DFT results

According to PET-OMat-S (machine-learned potential), ordered Y$_2$Si$_{0.5}$Ge$_{0.5}$S in I$\bar{4}$m2 has a formation energy of -1.49 eV atom⁻¹.
According to r2SCAN, aluminium antimonate in P2/c has a formation energy of -2.30 eV atom⁻¹.
At the HSE06 level, CaF2-type cobalt disilicide shows a formation energy of -0.28 eV atom⁻¹. In the lab, it shows a formation enthalpy of -102.9 kJ/mol.
According to MS-PBEl, Hf4ZrFe5 in P4/mmm (remark: doubtful: it includes the strain energy of another functional's geometry) has a formation energy of -0.34 eV atom⁻¹.
According to RPA@r²SCAN, TiW$_6$Al in P4/mmm has a formation energy of 0.08 eV atom⁻¹.
At the r2SCAN level, SrCuGa$_6$ in P4/mmm shows a formation energy of -0.34 eV atom⁻¹.
At the N12 level, AuSnIn$_2$ in Pm shows a formation energy of -0.07 eV atom⁻¹.
At the mBEEF level, Sc$_2$Ru$_3$Ir in R$\bar{3}$m (remark: doubtful: it includes the strain energy of another functional's geometry) shows a formation energy of -0.53 eV atom⁻¹.
According to r2SCAN, Cs$_2$TlMg$_2$F$_7$ in I4/mmm has a formation energy of -3.23 eV atom⁻¹.
According to MACE-MPA-0 (machine-learned potential), Pt$_3$RhCo$_6$ in P3m1 has a formation energy of 0.01 eV atom⁻¹.
At the r2SCAN level, LaGa2 in P6/mmm shows a formation energy of -0.82 eV atom⁻¹. Experimentally, it has a formation enthalpy of -207.6 kJ/mol (298 K, direct synthesis calorimetry).
According to MACE-MPA-0+D3(BJ) (machine-learned potential), AlGa$_3$GeAs$_2$Se in Cm has a formation energy of -0.28 eV atom⁻¹.
According to r2SCAN, YbAcON in Pca2$_1$ has a formation energy of -2.21 eV atom⁻¹.
According to r2SCAN, Ho2Ni2In in Cmmm has a formation energy of -0.58 eV atom⁻¹.
According to LDA, Al4N2PSb in Cm (remark: doubtful: it includes the strain energy of another functional's geometry) has a formation energy of -0.59 eV atom⁻¹.
According to r2SCAN, Y2Co2Al in Cmmm has a formation energy of -0.24 eV atom⁻¹.
According to SCAN, ZrTiRh in P4/nmm (remark: doubtful: it includes the strain energy of another functional's geometry) has a formation energy of -0.65 eV atom⁻¹.
At the r²SCAN+rVV10 level, Ti3Fe in Pm-3n (remark: doubtful: the cell's symmetry or starting geometry may have kept it from a lower structure) shows a formation energy of 0.12 eV atom⁻¹.
According to r²SCAN+rVV10, Tl$_3$Sc$_2$VSe$_6$ in C2/m has a formation energy of -1.22 eV atom⁻¹.
At the rVV10 level, cobalt(II) metasilicate in Pmma (remark: doubtful: the cell isn't fully relaxed) shows a formation energy of -1.94 eV atom⁻¹.
At the r2SCAN level, BaRh$_2$Zn in Pmmn shows a formation energy of -0.31 eV atom⁻¹.
At the SCAN level, Ag2NbSbO6 in C2/m shows a formation energy of -1.57 eV atom⁻¹.
According to r²SCAN+rVV10, KBrCl6 in C2/m has a formation energy of -0.69 eV atom⁻¹.
According to r²SCAN+rVV10, CaCu in P6$_3$/mmc has a formation energy of -0.07 eV atom⁻¹.
At the r²SCAN+rVV10 level, Sn$_2$GeAs$_4$ in P3m1 shows a formation energy of 0.05 eV atom⁻¹.
At the MACE-MPA-0 (machine-learned potential) level, CeIrCoSi2 in C2 shows a formation energy of -0.91 eV atom⁻¹.
At the MACE-MPA-0 (machine-learned potential) level, ordered Ga$_{0.5}$Al$_{0.5}$As$_{0.25}$Sb$_{0.75}$ in C2 shows a formation energy of -0.21 eV atom⁻¹.
At the r2SCAN level, HfZrTiPd4As4 in Pm shows a formation energy of -0.85 eV atom⁻¹.
At the r2SCAN level, Zr2WC2 in R3m shows a formation energy of -0.66 eV atom⁻¹.
According to r²SCAN+U+rVV10, Tl$_2$MnBr$_5$ in Cm has a formation energy of -0.90 eV atom⁻¹.
At the r2SCAN level, ThRu4As12 in Im-3 shows a formation energy of -0.55 eV atom⁻¹.
According to r2SCAN, Mg$_3$NiAl$_3$Ge$_2$ in P$\bar{6}$2m has a formation energy of -0.29 eV atom⁻¹.